Calculated properties

crystal	symmetry	system	method	remark	result	measured
tetragonal Sr2TaNbN2O4	I4	-	MS-B86bl	-	energy of formation -2.2 eV per atom	-
monoclinic AZTS (Ag2ZnSnS4)	Pm	-	r2SCAN+rVV10	-	net moment 0.0 μB per atom	-
monoclinic Cd2Ge2AsP3	C2	negative charge carriers (e⁻)	r2SCAN with spin–orbit coupling	-	highest power factor over relaxation time (with a coefficient of at least 100 microvolt per K, 300 K) 1.1 ×10¹⁰ W/(m K² s)	-
orthorhombic CaO3	Aea2	-	r2SCAN shifted to the HSE06 gap	-	refractive index at 589 nm (along a) 1.72; refractive index at 589 nm (along b) 1.77; refractive index at 589 nm (along c) 1.70	-
trigonal Ba7Ca2	P-31m	-	r2SCAN meta-GGA	-	volume 63 Å³ per atom	-
monoclinic lithium lead triiodide (LiPbI3)	P2_1/m	-	r2SCAN shifted to the HSE06 gap with spin–orbit coupling	-	refractive index at 589 nm (at 6° from a) 2.43; refractive index at 589 nm (nearly perpendicular to the ab plane) 2.55; refractive index at 589 nm (along b) 2.62	-
orthorhombic FeCoPtNi	Pmmm	-	DFT (PBEsol)	-	longest distance from Fe to its first shell of neighbours 2.578 Å	-
CsAu3Te2	P-3m1	-	r2SCAN+rVV10	-	calculated least direct gap 2.25 eV; calculated band gap with spin-orbit coupling 1.84 eV	-
ThAu2	P6/mmm	-	r2SCAN meta-GGA	-	reflectance (450 nm) 39 %; reflectance (550 nm) 59 %; reflectance (633 nm) 63 %; reflectance (650 nm) 64 %	-
monoclinic InSb2S4F	C2/m	-	HSE06 with spin–orbit coupling	-	undoped Seebeck coefficient (best conducting, 900 K) -588 μV/K; undoped Seebeck coefficient (second, 900 K) -904 μV/K; undoped Seebeck coefficient (third, 900 K) -156 μV/K	-
rhombohedral ScZr2Rh4Zn	R-3m	-	DFT (PBEsol)	-	volume 16 Å³ per atom	-
rhombohedral Rb2AgPu3O12	R-3m	-	r2SCAN+U	-	mean Bader charge (Rb) 0.93 e; mean Bader charge (Ag) 0.83 e; mean Bader charge (Pu) 2.79 e; mean Bader charge (O) -0.92 e	-
rhombohedral Mg2TiNbO6	R3	-	HSE06 hybrid DFT	doubtful	calculated band gap 1.8 eV	-
tetragonal K2Li2SSe	P4mm	-	HSE06 hybrid DFT	-	mean electron mass 0.32 electron masses	-
orthorhombic Y3IrSn	Cmcm	-	r2SCAN meta-GGA	-	unscreened plasma energy of free electrons 2.70 eV; least unscreened plasma energy over polarisations 2.57 eV; lowest plasmon 13.21 eV; sunlight absorbed by an opaque piece 47 %; daylight through a 10 nm film 29 %; width of hyperbolic range 0.00 eV	-
orthorhombic ScMgInGa	Pmmm	-	r2SCAN meta-GGA	-	resistivity times mean free path along worst axis 16.1 ×10⁻¹⁶ Ω m²	-
hexagonal Y8Pt	P-62m	-	r2SCAN meta-GGA	-	net spin moment (with spin-orbit coupling) 0.68 μB per formula unit	-
cubic NaAg3HfS4	P-43m	-	GW (G₀W₀@r2SCAN)	-	calculated band gap 2.5 eV	-
orthorhombic tridymite (silicon dioxide)	C222_1	[100] axis strained uniaxially by -1%	MS-B86bl	-	energy relative to the unstrained cell 0.557 meV/atom; uniaxial stress, positive in tension -0.503 GPa	-
Ca3WO6	R-3	-	r2SCAN with spin–orbit coupling	-	r2SCAN gap with the coupling 3.74 eV	Ca3WO6 (P21/c): band gap 3.6 eV (powder, diffuse reflectance)
MgCd4S5	I-4	S vacancy, site 2c at 0 0.5 0.25, in the growth that favours it most	r2SCAN+rVV10 with HSE06 band edges	-	formation energy with Fermi level at valence band top (charge +2) -1.15 eV; formation energy with Fermi level at valence band top (charge +1) 0.56 eV; formation energy with Fermi level at valence band top (charge 0) 1.35 eV; formation energy with Fermi level at valence band top (charge -1) 4.09 eV; formation energy with Fermi level at valence band top (charge -2) 7.07 eV	-
hexagonal CsAcSe2	P6_3/mmc	biaxially strained by +0.8% in the (11-20) plane	r2SCAN meta-GGA	-	lowest optical phonon at the zone centre (negative if imaginary) 24.43 cm⁻¹; mean electronic relative permittivity 4.439; long-wavelength refractive index (mean over directions) 2.107	-
hexagonal LaCu3Au2	P6/mmm	-	r2SCAN meta-GGA	-	field gradient Vzz (La) 19.2 ×10²¹ V/m²; field gradient's asymmetry (La) 0.00; quadrupole coupling size (La) 95.5 MHz; highest NQR line (La) 20.5 MHz; field gradient Vzz (Cu) 5.88 ×10²¹ V/m²; field gradient's asymmetry (Cu) 0.18	-
tetragonal AuIn3As2Te2	P-4m2	+6.75% shear deformation between [110] and [001]	BEEF-vdW	-	lowest optical phonon at the zone centre (negative if imaginary) 10.39 cm⁻¹	-